Computed values

DFT-HSE06 predicts that HoAl₃B₄O₁₂ (R32) has a volume of 8.9 Å^3/atom. When it is measured, the volume is 9.00 Å³/atom (100 K, diffraction).
PET-OMat-S (machine-learned potential) predicts that Pt₂PdFe (P4/mmm) has a softest optical mode frequency at q = 0 (negative if unstable) of 100.9 cm^-1.
HSE06 + spin-orbit coupling predicts that electrons in Sn2B2O5 (P1) has a S (600 K, doping 1e+18 cm⁻³) of -630 uV/K, a S (600 K, doping 1e+19 cm⁻³) of -433 uV/K, a S (600 K, doping 1e+20 cm⁻³) of -241 uV/K and a S (600 K, doping 1e+21 cm⁻³) of -84 uV/K.
r2SCAN + spin-orbit coupling gives RhNi₂Se₄ (Imma) a local orbital moment on Rh for spin quantisation along the c axis of 0.003 μ_B and a Rh orbital moment for magnetization along the a axis of 0.005 μ_B.
DFT-r2SCAN predicts that GaAl4P2As3 (R3m) has a hole effective mass (harmonic mean over directions) of 0.268 m0.
r2SCAN+rVV10 predicts that PuCe₂K₃Te₆ (C2/m) has a calculated band-gap energy of 0.45 eV.
r2SCAN+rVV10 gives IrSb2O5 (Pc) (remark: the magnetic order is undecided) a maximum local magnetic moment of 0.17 μ_B, a magnetisation μ0M of 0.01 T, an absolute DOS spin polarization at EF of 1 % and a min(E_non-FM) − EFM of 1 meV per magnetic atom.
r2SCAN+rVV10 predicts that Y5Fe2Te2 (Cmcm) has a Fe-projected spin moment magnitude from a calculation with spin-orbit coupling of 2.32 μ_B.
DFT-r2SCAN gives Sn₄ZnMg₅ (P4/mmm) a volume-normalised absorption cross-section of a small spherical particle in water over 400–700 nm of 10 μm²/μm³ and a volume-normalised absorption cross-section of a small spherical particle in water over 700–1350 nm of 0.68 μm²/μm³.
r2SCAN+rVV10 with dielectric-dependent hybrid r2SCAN band edges predicts that I-42d CdSiAs2(101) on I-42d AgGaSe2(101), fit 2 (remark: this method missed its lab check) has a hole barrier from CdSiAs₂ into AgGaSe₂ of 0.86 eV and an electron barrier from AgGaSe₂ into CdSiAs₂ of 0.80 eV.
DFT-r2SCAN gives a (114)-oriented surface of Sn₅SbTe₄ (I4/mmm) an E_surf of 0.24 J/m2.
DFT-r2SCAN predicts that AcIO₅ (C2/c) has a distance to the convex hull of 48 meV atom⁻¹, an atomization energy per atom of 4.27 eV/atom, a density ρ of 6.35 g/cm^3 and a spin-orbit-corrected formation energy per atom of -1.543 eV/atom.